Experimentally, CrB (I41/amd) has a density of 6200 kg/m³ (tetragonal). Experimentally, CrB (Cmcm) has a bulk modulus of 269 GPa (powder, X-ray diffraction under hydrostatic compression). With r²SCAN, we obtain for tetragonal CrB (I41/amd) a shear modulus G of 243 GPa, a Young modulus of 562 GPa, a Poisson's ratio ν of 0.16, a density of 6.33 g cm⁻³, a hydrostatic bulk modulus of 271 GPa and a universal anisotropy index A^U of 0.10. Calculations on NbTiGe (I4/mmm, tetragonal) with MACE-MPA-0 (machine-learned potential) yield a lowest Γ-point phonon frequency excluding acoustic modes (imaginary reported as negative) of 93.84 cm^-1.